At the DFT (LDA) level, CrCl3 (C2/m) shows a Cr spin moment of 2.47 μB. In experiments on CrCl3 (hexagonal), the ordered moment is 2.7 μB (for Cr, neutron diffraction). At the optB88-vdW level, CrBr3 (R-3, rhombohedral) shows a Cr spin moment of 2.81 μB. Experiment gives it an ordered moment of 2.74 μB (rhombohedral layered, for Cr, 6 K, neutron powder diffraction).